{"compound": "trigonal copper chromium disulfide", "space_group": "P3m1, #156", "method": "r2SCAN", "largest spin moment within a sphere [μB]": 2.80, "observed": "CuCrS2 (R3m): ordered moment = 2.37 μB (for Cr, by neutron diffraction)"}
{"compound": "monoclinic La₃CoGe₃", "space_group": "C2/m, #12", "method": "r2SCAN", "largest spin moment within a sphere [μB]": 1.59}
{"compound": "UNi5Ge3", "space_group": "Pnma", "method": "r2SCAN", "largest spin moment within a sphere [μB]": 2.18, "best other order less best altermagnet [meV per magnetic atom]": -8.6}
{"compound": "Sr2MnWO6", "space_group": "P21/c", "method": "r²SCAN+U", "largest spin moment within a sphere [μB]": 4.20, "best other order less best altermagnet [meV per magnetic atom]": -2.6, "observed": "ordered moment = 4.54 μB (for Mn, 2.4 K, neutron powder diffraction)"}
{"compound": "monoclinic Ba₃AgNb₂O₉", "space_group": "C2/m, #12", "method": "r2SCAN", "largest spin moment within a sphere [μB]": 0.47}
{"compound": "Ba2LuCu3O7", "space_group": "Pmmm", "method": "r2SCAN", "largest spin moment within a sphere [μB]": 0.43}
{"compound": "cubic Ba₂TaMoO₆", "space_group": "Fm3̄m, #225", "method": "r²SCAN+U", "largest spin moment within a sphere [μB]": 1.68}
{"compound": "monoclinic CaMn₃P₂", "space_group": "C2/m, #12", "method": "r2SCAN", "largest spin moment within a sphere [μB]": 3.58}